Computed values

Calculations on Fe1 Mg3 Rh4 (space group Pmmm) with r²SCAN yield an energy of formation of -0.43 eV/atom.
Calculations on A15 Nb3Sb with r²SCAN yield an energy of formation of -0.36 eV/atom.
Calculations on C15 GdIr2 with HSE yield an energy of formation of -0.81 eV/atom. In experiments on it, the formation enthalpy is -210 kJ/mol (powder, direct synthesis calorimetry).
Calculations on Al1 Ca2 Nb1 O6 (space group C2/m) with r²SCAN yield an energy of formation of -3.28 eV/atom.
Calculations on Cu2 F9 K1 Rb3 (space group P-3m1) with r²SCAN yield an energy of formation of -2.48 eV/atom.
With r²SCAN, we obtain for Al3 Ga2 O8 (space group C2/m) an energy of formation of -2.62 eV/atom.
With r²SCAN, we obtain for B2 Co2 Mg1 (space group Fddd) an energy of formation of -0.16 eV/atom.
With GGA-PBEsol, we obtain for Fe4 Nb1 Pt2 Ta1 (space group P4/mmm) (in the ferromagnetic phase) an energy of formation of -0.33 eV/atom.